DFT results

Compound  Space group  Case  experiment  Theory  Remark  Result
Bi₃AsSe₃  P2₁/m, No. 11  -  -  r²SCAN+rVV10  -  mh* along b 0.079 m_e; m* of holes at 5° from the normal to (100) 0.34 m_e; hole effective mass at 5° from the c axis 0.65 m_e
Al₄CdSb₄S  R3m, No. 160  -  -  HSE06 + spin-orbit coupling  -  ratio of electrical conductivity to relaxation time at 600 K without doping 3.6e-05 ×10¹⁸ per Ω m s; ratio of electrical conductivity to relaxation time at 900 K without doping 0.0025 ×10¹⁸ per Ω m s
ScAgFr₂Br₆  Fm-3m, No. 225  -  -  r²SCAN+rVV10  -  E_hull 0.0 meV/atom; calculated density 5.44 g/cc; DFT+SOC formation energy -1.731 eV/atom
Nb3Ge  I-4  -  Nb3Ge (Pm-3n): plasma energy = 4 eV (by far-infrared transmission, on a film)  r²SCAN  -  free-carrier plasma frequency 1.50 eV; √⟨v_F²⟩ 1.65 ×10⁵ m/s; product of resistivity and mean free path 39.5 ×10⁻¹⁶ Ω m²; smallest principal plasma frequency 1.21 eV; largest principal plasma frequency 1.63 eV; best-axis ρλ 34.9 ×10⁻¹⁶ Ω m²
Ir₃MnCa₂Ge₄  P-4m2, No. 115  neutral vacancy on the Mn sublattice, Mn-rich  -  r²SCAN  -  formation energy E_f 0.9 eV
BiSbTe₃  -  atomically thin sheet  -  HSEsol  -  calculated direct gap Eg,dir 1.392 eV
Hf3TaP4  P3m1  -  -  r²SCAN  -  ΔEf -1.3 eV/atom
Ta₃SeIBr₆  P3m1, No. 156  -  -  HSE06  -  calculated Eg 1.5 eV
Pb₂SrBaO₆  Imm2, No. 44  -  -  LDA  -  calculated direct gap Eg,dir 0.449 eV
PdRb₃H₅  P4/mbm, No. 127  Ca replacing Rb, site 4h at 0.18 0.68 0.5, in equilibrium with the phases into which the crystal would decompose  -  r²SCAN with HSE06 band edges  further charges may be stable  E_f(q = +1, EF = E_VBM) -1.76 eV; E_f(q = -1, EF = E_VBM) 4.73 eV
orthorhombic Ca2Si  Pnma  (100) surface, ending in Ca over Ca  -  r²SCAN  -  change in distance of the outermost Ca atoms from the slab midplane on relaxation -0.52 Å
In₃Pd₂  P-3m1, No. 164  Y replacing Pd, 16.7% Y  -  vdW-DF3-opt2  -  average DOS within approximately ±0.4 eV of the Fermi level 0.418 states/eV per atom
Ge4Se3S  P-1  N on S's site, in the growth that favours it most  -  r²SCAN+rVV10 with HSE06 band edges  further charges may be stable  E_f(q = +1, EF = E_VBM) 2.63 eV; E_f(q = 0, EF = E_VBM) 2.32 eV; E_f(q = -1, EF = E_VBM) 2.49 eV
InCaF₅  Immm, No. 71  -  -  r²SCAN  -  avg. Bader charge (Ca) 1.73 e; avg. Bader charge (In) 2.23 e; avg. Bader charge (F) -0.79 e
CaSrBa₂Sb₂O  Immm, No. 71  -  -  r²SCAN+rVV10  -  EFG tensor eigenvalue Vzz for Ba -0.55 ×10²¹ V/m²; (Vxx − Vyy)/Vzz at the Ba site 0.07; magnitude of the Ba quadrupole coupling constant 3.14 MHz; highest NQR transition frequency for Ba 1.57 MHz; EFG tensor eigenvalue Vzz for Sr -9.01 ×10²¹ V/m²; (Vxx − Vyy)/Vzz at the Sr site 0.02
PaFr₃F₈  I4/mmm, No. 139  -  -  r²SCAN  -  protactinium 6d occupation number per atom 1.3; centre of gravity of the occupied Pa 6d states with respect to the top of the valence band -2.39 eV; protactinium 5f occupation number per atom 1.3; centre of gravity of the occupied Pa 5f states with respect to the top of the valence band -1.24 eV; fluorine 2p occupation number per atom 5.5; centre of gravity of the occupied F 2p states with respect to the top of the valence band -1.11 eV
Sr3CaBi2O9  P-1  -  -  r²SCAN shifted to the HSE06 gap  -  refractive index extrapolated to infinite wavelength 2.07; ion-clamped dielectric constant 4.28; n at 589 nm 2.19; long-wavelength birefringence 0.047; Δn(589 nm) 0.071; energy at which direct absorption first reaches 1 per micrometre 2.61 eV
InYBa₂Te₅  Cmc2₁, No. 36  on the r2SCAN+rVV10 structure  band gap = 1.36 eV (powder, diffuse reflectance)  r²SCANh  -  calculated minimum direct energy gap 1.53 eV
Al₇Ag₂YCa₂  R-3m, No. 166  -  -  r²SCAN  -  reflectance (λ = 450 nm) 62 %; reflectance (λ = 550 nm) 58 %; reflectance (λ = 633 nm) 57 %; reflectance (λ = 650 nm) 57 %
Bi₃Ge₅PoO₁₈B  P1, No. 1  -  -  r²SCANh  -  calculated minimum direct energy gap 4.35 eV; calculated density 6.03 g/cc; ΔE vs. competing phases 52 meV/atom
Ga2Se2S  Cc  -  -  r²SCAN  signs depend on the cell's orientation  piezoelectric modulus d11 2.7 pC/N; piezoelectric modulus d12 0.2 pC/N; piezoelectric modulus d13 -0.7 pC/N; piezoelectric modulus d15 3.1 pC/N; piezoelectric modulus d24 3.3 pC/N; piezoelectric modulus d26 0.1 pC/N
Rh2IrO6  Pnnm  -  -  r²SCAN  -  mean Bader atomic volume of rhodium 11.4 Å3; mean Bader atomic volume of iridium 11.7 Å3; mean Bader atomic volume of oxygen 10.5 Å3
Pt₂IrRh₃  P4/mmm, No. 123  -  -  r²SCAN  -  avg. Bader charge (Rh) 0.16 e; avg. Bader charge (Ir) -0.05 e; avg. Bader charge (Pt) -0.22 e
Be₄CdTe₅  I-4m2, No. 119  -  -  r²SCAN  -  bulk modulus B 55 GPa